Calculations on a neutral hafnium vacancy in HfPt2NiSi4 [Pm, #6] (32-atom cell, from the pure elements) with DFT-PBEsol yield a formation energy of 2.4 eV.
With DFT-r2SCAN, we obtain for SrAgPdF6 [P-31c, #163] a Curie temperature of 233 K, a mean field temperature of 280 K, a Curie Weiss temperature of 280 K and a magnon bandwidth of 205 meV.
Calculations on SrZnSO5 [C2/c, #15] with DFT-HSE06 yield a lowest optical phonon at the zone centre (negative if imaginary) of -290.5 cm⁻¹.
With DFT-r2SCAN, we obtain for Zr2AgGa2 [C2/m, #12] a plasma frequency of 2.91 eV, a rms Fermi velocity of 3.84 ×10⁵ m/s, a resistivity times mean free path of 23.4 ×10⁻¹⁶ Ω m², a lowest plasma frequency of 2.65 eV, a highest plasma frequency of 3.33 eV and a resistivity times mean free path along best axis of 17.2 ×10⁻¹⁶ Ω m².
Calculations on amorphous ITZO (Sn:Zn:In = 60:27:13) with r²SCAN+rVV10 (remark: a learned potential made the glass) yield a density of 6.470 g/cm³, a Young's modulus of 129.106 GPa, a mean coordination of the cations of 5.455, a mean bond length of 2.068 Å and a formation energy of -1.723 eV/atom.
With DFT-r2SCAN, we obtain for LiIrSb [P4/nmm, #129] a field gradient Vzz (Li) of -0.05 ×10²¹ V/m², a field gradient's asymmetry (Li) of 0.00, a quadrupole coupling size (Li) of 0.044 MHz, a highest NQR line (Li) of 0.022 MHz, a field gradient Vzz (Sb) of -14.0 ×10²¹ V/m² and a field gradient's asymmetry (Sb) of 0.00.
With r²SCAN+rVV10, we obtain for Bi2Cu2InO4Se2 [I4/mmm, #139] a unscreened plasma energy of free electrons of 1.88 eV, a least unscreened plasma energy over polarisations of 0.29 eV, a lowest plasmon of 1.16 eV, a width of clear window above plasmon of 0.80 eV, a sunlight absorbed by an opaque piece of 71 % and a daylight through a 10 nm film of 73 %.
Calculations on Sc4GeSeS2 [P2/m] with DFT-r2SCAN yield a reflectance (450 nm) of 33 %, a reflectance (550 nm) of 38 %, a reflectance (633 nm) of 35 % and a reflectance (650 nm) of 34 %.
Calculations on K2SrP2O6 [C2/m, #12] with DFT-r2SCAN yield a rms displacement at 298 K (P, a) of 0.081 Å, a rms displacement at 298 K (P, b) of 0.087 Å, a rms displacement at 298 K (P, c) of 0.078 Å, a rms displacement at 298 K (O, a) of 0.120 Å, a rms displacement at 298 K (O, b) of 0.129 Å and a rms displacement at 298 K (O, c) of 0.123 Å.
Calculations on Ba2Pd4InGe [P-3m1, #164] with DFT-r2SCAN yield a unscreened plasma energy of free electrons of 4.77 eV, a least unscreened plasma energy over polarisations of 1.02 eV, a lowest plasmon of 9.29 eV, a plasmonic quality −ε1/ε2 at 633 nm of 0.24, a sunlight absorbed by an opaque piece of 41 % and a daylight through a 10 nm film of 45 %.
Calculations on Mg3FeO4 [Pm-3m, #221] with r²SCAN+U yield a bulk modulus of 170 GPa. Experiment gives Mg3FeO4 (alloy, Fm-3m) a bulk modulus of 162 GPa (X-ray diffraction in a diamond anvil cell at 300 K).
With HSE06 + spin-orbit coupling, we obtain for p-type carriers in Ba2MgBi2 [Cmc21, #36] a Seebeck coefficient at 900 K (doping 1e+18 per cm³) of 22 μV/K, a Seebeck coefficient at 900 K (doping 1e+19 per cm³) of 340 μV/K, a Seebeck coefficient at 900 K (doping 1e+20 per cm³) of 199 μV/K and a Seebeck coefficient at 900 K (doping 1e+21 per cm³) of 50 μV/K.
Calculations on holes in MgSb2O6 [P42/mnm] with r²SCAN + spin-orbit coupling yield a highest power factor over relaxation time (300 K) of 5.0 ×10¹⁰ W/(m K² s), a highest power factor over relaxation time (600 K) of 12 ×10¹⁰ W/(m K² s) and a highest power factor over relaxation time (900 K) of 21 ×10¹⁰ W/(m K² s).
With DFT-r2SCAN, we obtain for Tm3Sb [P42/n] a width of the hyperbolic range of photon energy of 0.00 eV, a chroma C* of 8, a lightness L* of 72, a redness a* of 2, a yellowness b* of 8 and a least plasma energy over polarisations of 1.16 eV.
With DFT-r2SCAN, we obtain for Y4N2S3 [C2/m] a formation energy of -2.2 eV per atom.
Calculations on TiPd2 [I4/mmm] with DFT-r2SCAN yield a nearest neighbours (Ti–Pd) of 2.67 Å.